Q: What does r²SCAN+rVV10 give for SnAg$_{4}$Br$_{6}$ (space group Cm)?
A: The energy above hull is 35 meV/atom, the cohesive energy is 2.78 eV/atom, the density is 5.90 g/cm³ and the formation energy with spin-orbit coupling is -0.501 eV/atom.

Task: estimate the r²SCAN+rVV10 result for InSb3 (space group R-3m).
Answer: magnetic moment 0.00 μB per atom

Task: estimate the DFT (r2SCAN) result for Pd$_{4}$Ru (space group I4/m).
Answer: shear modulus 63.0 GPa, Young's modulus 169 GPa, Poisson ratio 0.34, density 11.8 g/cm³, hydrostatic bulk modulus 182 GPa and universal anisotropy index 1.6

Task: estimate the DFT (r2SCAN) result for BaZnF4 (space group Cmc21).
Answer: rms displacement along one axis at 0 K (Ba) 0.042 Å, rms displacement along one axis at 0 K (Zn) 0.043 Å and rms displacement along one axis at 0 K (F) 0.068 Å

Task: estimate the DFT (r2SCAN) result for RhRb$_{4}$O$_{4}$ (space group I4/m).
Answer: distance to the next valence band of its spin 0.26 eV

Task: estimate the r²SCAN+rVV10 result for C20H24CuN2O4 (space group P-1).
Answer: bulk over shear modulus 2.14, longitudinal sound speed 4.17 km/s, transverse sound speed 2.23 km/s, mean sound speed 2.50 km/s, Debye temperature 366 K and minimum lattice thermal conductivity 1.2 W/(m K)

Task: estimate the DFT (r2SCAN) result for Gd$_{2}$CuS$_{2}$O$_{14}$Te$_{2}$ (space group P-1).
Answer: volume 13.6 Å³ per atom
In experiments on it, the volume is 13.49 Å³/atom (100 K, diffraction).

Task: estimate the hybrid DFT (HSE06) result for Na2MnSnI6 (space group R3).
Answer: lowest optical phonon at the zone centre (negative if imaginary) 37.33 cm⁻¹

Q: What does DFT (r2SCAN) give for GaBiF$_{6}$ (space group R-3)?
A: The mean Bader charge (Bi) is 2.33 e, the mean Bader charge (Ga) is 2.22 e and the mean Bader charge (F) is -0.76 e.

Task: estimate the HSE06 + SOC result for holes in Ag2SiSe3 (space group Cmc21).
Answer: highest power factor over relaxation time (300 K) 5.5 ×10¹⁰ W/(m K² s), highest power factor over relaxation time (600 K) 16 ×10¹⁰ W/(m K² s) and highest power factor over relaxation time (900 K) 29 ×10¹⁰ W/(m K² s)

Q: What does DFT (r2SCAN) give for MgZn$_{5}$S$_{6}$ (space group C2/m)?
A: The computed smallest direct gap is 0.883 eV.

Task: estimate the DFT (r2SCAN) result for NbC (space group P6$_{3}$/mmc).
Answer: density 7.77 g/cm³, energy above competing phases 21 meV/atom, cohesive energy 7.65 eV/atom and states at Fermi level 0.24 per eV per atom
Experimentally, NbC (B1 (NaCl), Fm-3m) has a density of 7.79 g/cm³. Experimentally, NbC (NaCl-type, Fm-3m) has a cohesive energy of 8.145 eV per atom.

Q: What does DFT (r2SCAN) give for a-(SrO)$_{0.458}$(SiO$_{2}$)$_{0.425}$(Al$_{2}$O$_{3}$)$_{0.117}$ (remark: a learned potential made the glass)?
A: The formation energy is -3.166 eV/atom.

Q: What does DFT (r2SCAN) give for VWPt4 (space group P4/mmm)?
A: The electrons per atom (filled shells, V 3d) is 3.8, the band centre from the Fermi level (filled shells, V 3d) is -1.95 eV, the electrons per atom (filled shells, W 5d) is 4.9, the band centre from the Fermi level (filled shells, W 5d) is -3.53 eV, the electrons per atom (filled shells, Pt 5d) is 8.9 and the band centre from the Fermi level (filled shells, Pt 5d) is -3.92 eV.

Task: estimate the rSCAN result for MgSrSi$_{4}$ (space group P6/mmm).
Answer: computed band gap 0.00 eV

Q: What does r²SCAN shifted to the HSE06 gap give for Bi$_{3}$Se$_{5}$O$_{14}$F (space group P2$_{1}$)?
A: The onset of direct absorption at 1 per μm is 4.99 eV, the computed onset above band gap is 0.10 eV, the onset of direct absorption at 10 per μm is 5.16 eV, the direct absorption at 589 nm is 0.00 per μm and the efficiency of an ideal solar cell 0.5 μm thick by direct absorption is 0.0 %.